{"formula": "monoclinic BaWTeO5F2", "sg": "P21/c", "xc": "r²SCAN", "remark": "without LO-TO splitting", "highest-frequency Γ mode without LO–TO splitting [1/cm]": 933}
{"formula": "CdGa4As4S", "sg": "R3m", "xc": "r²SCAN", "remark": "without LO-TO splitting", "highest-frequency Γ mode without LO–TO splitting [1/cm]": 351}
{"formula": "cubic ordered Sc0.25In0.75N", "sg": "P-43m", "xc": "MACE-MPA-0 (machine-learned potential)", "remark": "without LO-TO splitting", "highest-frequency Γ mode without LO–TO splitting [1/cm]": 594}
{"formula": "SrMgHf7O16", "sg": "P1", "xc": "PBE0", "remark": "without LO-TO splitting", "highest-frequency Γ mode without LO–TO splitting [1/cm]": 817}
{"formula": "tetragonal Ba3SiSe5", "sg": "I4/mcm", "xc": "PBEsol", "remark": "without LO-TO splitting", "highest-frequency Γ mode without LO–TO splitting [1/cm]": 435}
{"formula": "orthorhombic LuSi (lutetium monosilicide)", "sg": "Cmcm", "xc": "MACE-MPA-0 (machine-learned potential)", "remark": "without LO-TO splitting", "highest-frequency Γ mode without LO–TO splitting [1/cm]": 293}
{"formula": "tetragonal Li2CdBr4", "sg": "P-42m", "xc": "PBEsol+U+D3(BJ)-ATM", "remark": "without LO-TO splitting", "highest-frequency Γ mode without LO–TO splitting [1/cm]": 363}
{"formula": "tetragonal HfO2 (hafnia)", "sg": "P42/nmc", "xc": "r²SCAN", "remark": "without LO-TO splitting", "highest-frequency Γ mode without LO–TO splitting [1/cm]": 676, "observed": "HfO2 (P21/c): highest zone-centre phonon = 773 cm⁻¹ (Raman scattering)"}
{"formula": "tetragonal TiRh", "xc": "r²SCAN", "remark": "has imaginary modes; without LO-TO splitting", "highest-frequency Γ mode without LO–TO splitting [1/cm]": 198}
{"formula": "cubic SiO2 (silica)", "sg": "Ia-3d", "case": "biaxially strained by +0.75% in the (111) plane", "xc": "PBEsol", "remark": "without LO-TO splitting", "highest-frequency Γ mode without LO–TO splitting [1/cm]": 1185, "observed": "unstrained SiO2 (rutile (stishovite), P42/mnm): highest zone-centre phonon = 967 cm⁻¹ (Raman scattering)"}
{"formula": "tetragonal Na2Gd2Ti3O10", "sg": "I4/mmm", "xc": "r²SCAN", "remark": "has imaginary modes; without LO-TO splitting", "highest-frequency Γ mode without LO–TO splitting [1/cm]": 899}
{"formula": "c-boron nitride", "case": "sheared by +0.75% between the [110] and [001] axes", "xc": "SevenNet-l3i5 (machine-learned potential)", "remark": "without LO-TO splitting", "highest-frequency Γ mode without LO–TO splitting [1/cm]": 810, "observed": "unstrained BN (F-43m): highest zone-centre phonon = 1054 cm⁻¹"}
{"formula": "cubic U3Sb4", "sg": "I-43d", "xc": "r²SCAN+rVV10", "remark": "has imaginary modes; without LO-TO splitting", "highest-frequency Γ mode without LO–TO splitting [1/cm]": 148}
{"formula": "cubic CrIn4", "sg": "Im-3m", "xc": "LDA", "remark": "without LO-TO splitting", "highest-frequency Γ mode without LO–TO splitting [1/cm]": 279}
{"formula": "trigonal SrGaAs", "sg": "P3m1", "xc": "PBEsol", "remark": "without LO-TO splitting", "highest-frequency Γ mode without LO–TO splitting [1/cm]": 190}
{"formula": "cubic TiRuAl2", "sg": "F-43m", "xc": "r²SCAN", "remark": "without LO-TO splitting", "highest-frequency Γ mode without LO–TO splitting [1/cm]": 386}
{"formula": "CaMg2Au2", "sg": "I4/mmm", "xc": "r²SCAN", "remark": "without LO-TO splitting", "highest-frequency Γ mode without LO–TO splitting [1/cm]": 303}
{"formula": "triclinic RbCdSbBr3Cl3", "sg": "P1", "xc": "r²SCAN", "remark": "without LO-TO splitting", "highest-frequency Γ mode without LO–TO splitting [1/cm]": 228}
{"formula": "wolframite-type nickel molybdate", "sg": "P2/c", "case": "+2.4% axial strain along [100] at fixed cross-section", "xc": "PET-OMat-S (machine-learned potential)", "remark": "not the ground state; without LO-TO splitting", "highest-frequency Γ mode without LO–TO splitting [1/cm]": 785, "observed": "unstrained NiMoO4 (P2/c): highest zone-centre phonon = 852 cm⁻¹ (polycrystal, 295 K, Raman spectroscopy)"}
{"formula": "trigonal ordered Mg0.5Hg0.25Zn0.25S", "sg": "P3m1", "xc": "PBEsol", "remark": "without LO-TO splitting", "highest-frequency Γ mode without LO–TO splitting [1/cm]": 377}
{"formula": "orthorhombic ordered InP0.75Sb0.25", "sg": "Amm2", "xc": "SOGGA", "remark": "without LO-TO splitting", "highest-frequency Γ mode without LO–TO splitting [1/cm]": 308}
{"formula": "trigonal InGa2Al3Sb6", "sg": "P3m1", "case": "pressure: 2 GPa", "xc": "PBEsol", "remark": "without LO-TO splitting", "highest-frequency Γ mode without LO–TO splitting [1/cm]": 336}
{"formula": "orthorhombic Nb2Au3", "sg": "Immm", "xc": "PBEsol", "remark": "without LO-TO splitting", "highest-frequency Γ mode without LO–TO splitting [1/cm]": 196}
{"formula": "La3RuSb", "sg": "Pm-3m", "xc": "optB88-vdW", "remark": "without LO-TO splitting", "highest-frequency Γ mode without LO–TO splitting [1/cm]": 135}
{"formula": "orthorhombic GeS2 (germanium disulfide)", "sg": "Ibam", "xc": "r²SCAN+D3(BJ)", "remark": "without LO-TO splitting", "highest-frequency Γ mode without LO–TO splitting [1/cm]": 457}
{"formula": "L21 HfAu2In", "xc": "vdW-DF2", "remark": "without LO-TO splitting", "highest-frequency Γ mode without LO–TO splitting [1/cm]": 104}
{"formula": "Li3RuO4", "sg": "P2/c", "xc": "r²SCAN", "remark": "without LO-TO splitting", "highest-frequency Γ mode without LO–TO splitting [1/cm]": 742}
{"formula": "TiNi2Si2", "sg": "I4/mmm", "xc": "HSE06", "remark": "without LO-TO splitting", "highest-frequency Γ mode without LO–TO splitting [1/cm]": 559}
{"formula": "tetragonal Cu2CdGeSe4 (copper cadmium germanium selenide)", "sg": "I-4", "case": "with the lattice vectors of Cu2ZnGeSe4", "xc": "PBEsol", "remark": "without LO-TO splitting", "highest-frequency Γ mode without LO–TO splitting [1/cm]": 267, "observed": "unstrained Cu2CdGeSe4 (Pmn21): highest zone-centre phonon = 277 cm⁻¹ (powder, 295 K, micro-Raman)"}
{"formula": "TaNb3Ni2", "sg": "Fmm2", "case": "on the lattice of TaW3Ni2", "xc": "PBEsol", "remark": "without LO-TO splitting", "highest-frequency Γ mode without LO–TO splitting [1/cm]": 363}
{"formula": "tetragonal MgYZn2Pb", "sg": "I-4m2", "xc": "HSEsol", "remark": "without LO-TO splitting", "highest-frequency Γ mode without LO–TO splitting [1/cm]": 265}
{"formula": "TiV2Si2C5", "sg": "P3m1", "case": "on the lattice of TiNb2Si2C5", "xc": "HSE06", "remark": "without LO-TO splitting", "highest-frequency Γ mode without LO–TO splitting [1/cm]": 736}